GW (G0W0@r2SCAN) run on Ba4SbPO (I4mm, tetragonal) finished: theoretical bandgap = 1.53 eV
r²SCAN run on FeCo2Rh2 (P4/m, tetragonal) finished: theoretical bandgap = 0.00 eV
HSE run on antifluorite Sr2Si finished: theoretical bandgap = 0.77 eV
SCAN+rVV10 run on Hf2InN2 (P2/m, monoclinic) finished: theoretical bandgap = 0.00 eV
HSE run on C13H15ClN2O4 (P-1, triclinic) finished: theoretical bandgap = 2.54 eV
r2SCANh run on La4Sc2O9 (P3m1, trigonal), at the lattice parameters of La4Y2O9 finished: theoretical bandgap = 4.32 eV
HSE run on MoP2 (C2/m, monoclinic), -3% equibiaxial strain in (001) finished: theoretical bandgap = 0.00 eV; vs measured: unstrained MoP2 (orthorhombic Cmc21): band gap 0 eV (metallic, no gap)
HSE run on C12H6N4O2S (P-1, triclinic) finished: theoretical bandgap = 2.34 eV